tetragonal HgCs$_{2}$F$_{4}$ (space group I4/mmm, no. 139)
functional: DFT (r2SCAN)
remark: without LO-TO splitting
highest zone-center phonon frequency: 341 cm⁻¹

tetragonal PdMoTi$_{2}$ (space group P4/mmm, no. 123)
functional: MACE-MPA-0 (machine-learned potential)
remark: without LO-TO splitting
highest zone-center phonon frequency: 263 cm⁻¹

trigonal W$_{4}$Hf$_{5}$ (space group P$\bar{3}$m1, no. 164)
functional: PET-OMat-S (machine-learned potential)
remark: without LO-TO splitting
highest zone-center phonon frequency: 167 cm⁻¹

cubic U$_{3}$BaK$_{4}$O$_{12}$ (space group Im$\bar{3}$m, no. 229)
functional: DFT (r2SCAN)
remark: has imaginary modes; without LO-TO splitting
highest zone-center phonon frequency: 787 cm⁻¹

Sc2N (space group P-3m1), on the lattice of Sc2O
functional: vdW-DF-cx
remark: without LO-TO splitting
highest zone-center phonon frequency: 475 cm⁻¹

Al2GeBr8 (space group C2/m)
functional: r²SCAN+rVV10
remark: without LO-TO splitting
highest zone-center phonon frequency: 435 cm⁻¹

trigonal La$_{2}$BaSe$_{3}$ (space group P$\bar{3}$m1, no. 164), +2.4% [11$\bar{2}$0]/[0001] shear strain
functional: hybrid DFT (HSE06)
remark: without LO-TO splitting
highest zone-center phonon frequency: 192 cm⁻¹

SnPbGe2Si8 (space group P1)
functional: PET-OMat-S (machine-learned potential)
remark: without LO-TO splitting
highest zone-center phonon frequency: 485 cm⁻¹

ferroelectric LiNbO3 (space group R3c), +1% biaxial strain in the (11-20) plane, other dimensions held
functional: PET-OMat-S (machine-learned potential)
remark: without LO-TO splitting
highest zone-center phonon frequency: 844 cm⁻¹
expt.: unstrained LiNbO3 (R-3): highest zone-centre phonon 738 cm⁻¹ (powder, Raman scattering)

parawollastonite (CaSiO$_{3}$)
functional: DFT (r2SCAN)
remark: without LO-TO splitting
highest zone-center phonon frequency: 1133 cm⁻¹

bct Si (space group I4/mmm, no. 139), at 2 GPa
functional: DFT (r2SCAN)
remark: without LO-TO splitting
highest zone-center phonon frequency: 556 cm⁻¹
expt.: Si (Fd-3m) at ambient pressure: highest zone-centre phonon 520.9 cm⁻¹ (Raman)

Ga7P6Sb (space group R3m), on the lattice of In7P6Sb
functional: DFT (PBEsol)
remark: without LO-TO splitting
highest zone-center phonon frequency: 286 cm⁻¹

tetragonal ZnCdYLa (space group P4mm, no. 99)
functional: MACE-MPA-0 (machine-learned potential)
remark: without LO-TO splitting
highest zone-center phonon frequency: 124 cm⁻¹

tetragonal SnSi$_{7}$C$_{8}$ (space group P$\bar{4}$m2, no. 115)
functional: PET-OMAD-S+D3(BJ) (machine-learned potential)
remark: without LO-TO splitting
highest zone-center phonon frequency: 890 cm⁻¹

tetragonal PtLaAs (space group I4$_{1}$md, no. 109)
functional: hybrid DFT (HSE06)
remark: without LO-TO splitting
highest zone-center phonon frequency: 235 cm⁻¹

zincblende SiSn, ε$_{biax}$ = +1.5% in the (111) plane
functional: PET-OMat-S (machine-learned potential)
remark: without LO-TO splitting
highest zone-center phonon frequency: 331 cm⁻¹